titanium tetrachloride (TiCl4) (#14)
functional: r2SCAN+rVV10
vibrational free energy (50 K): 34 meV/atom
vibrational free energy (100 K): 27 meV/atom
vibrational free energy (200 K): 2 meV/atom
vibrational free energy (298 K): -34 meV/atom
vibrational free energy (600 K): -183 meV/atom
vibrational free energy (1000 K): -440 meV/atom

cubic mercury telluride (#216)
functional: r2SCAN+rVV10
reflectance (450 nm): 33 %
reflectance (550 nm): 38 %
reflectance (633 nm): 42 %
reflectance (650 nm): 42 %

KMgBO3 (#15)
functional: SevenNet-0 (machine-learned potential)
volume: 12.1 Å³ per atom
experimental value: KMgBO3 (P213): volume 13.30 Å³/atom (295 K, diffraction)

Fe3Ni4Zn intermetallic (#123)
functional: DFT-r2SCAN
magnetic moment: 1.41 μB per atom

Ba2Pd4GeAs3 (P-4m2)
functional: DFT-r2SCAN
width of hyperbolic range: 0.00 eV
mean interband ε2 from 800 to 2500 nm: 30

copper indium gallium telluride (Cu2InGaTe4) (#121), n-type conduction
functional: r2SCAN with spin–orbit coupling
remark: The undoped crystal's own electrons and holes change the coefficient by 10 μV/K or more up to 10¹⁸ per cm³ at 300 K, up to 10¹⁹ at 600 K and up to 10¹⁹ at 900 K, and the second set's often at heavier doping and lower temperature too. Those values hang on the gap, and on giving electrons and holes the same relaxation time. r2SCAN usually makes a gap too narrow. HSE06 gives these bands a gap of 0.62 eV
Seebeck coefficient at 300 K (doping 1e+18 per cm³): -275 μV/K
Seebeck coefficient at 300 K (doping 1e+19 per cm³): -158 μV/K
Seebeck coefficient at 300 K (doping 1e+20 per cm³): -48 μV/K

Zn2Cd2SSeTe2 (#81), (2+2) SL
functional: TM
remark: doubtful: it includes the strain energy of another functional's geometry
formation energy: -0.45 eV per atom

thallium magnesium uranium selenide (Tl2MgUSe4) (#10)
functional: r2SCAN+rVV10
largest spin moment within a sphere: 2.01 μB

cesium copper niobium telluride (Cs2CuNbTe4) (#29)
functional: DFT-r2SCAN
bulk modulus: 13 GPa

Mn4PdS8 (C2/m)
functional: DFT-r2SCAN
elastic constant (C11): 103 GPa
elastic constant (C12): 33.6 GPa
elastic constant (C13): 30.5 GPa
elastic constant (C22): 126 GPa
elastic constant (C23): 38.8 GPa
elastic constant (C33): 74.6 GPa

sodium lithium iodide (Na4LiI5) (#166)
functional: DFT-r2SCAN
electron effective mass: 0.29 electron masses

Y3NiPt2In3 intermetallic (#189)
functional: DFT-r2SCAN
reflectance (450 nm): 49 %
reflectance (550 nm): 56 %
reflectance (633 nm): 49 %
reflectance (650 nm): 47 %

strontium calcium silicide (Sr5Ca3Si4) (#6)
functional: DFT-r2SCAN
remark: signs depend on the cell's orientation
piezoelectric strain coefficient (d31): -0.2 pC/N
piezoelectric strain coefficient (d32): -2.9 pC/N
piezoelectric strain coefficient (d33): 3.3 pC/N
piezoelectric strain coefficient (d35): 5.5 pC/N

Na2NiCl2F2 (#12)
functional: DFT-HSE06
calculated band gap: 4.67 eV

La2AuO4 (Cmce)
functional: DFT-r2SCAN
interband ε2 (3 eV): 1.9
interband ε2 (5 eV): 2.3

Ca2MnPd4As3 (P-4m2)
functional: DFT-r2SCAN
resistivity times mean free path along worst axis: 22.2 ×10⁻¹⁶ Ω m²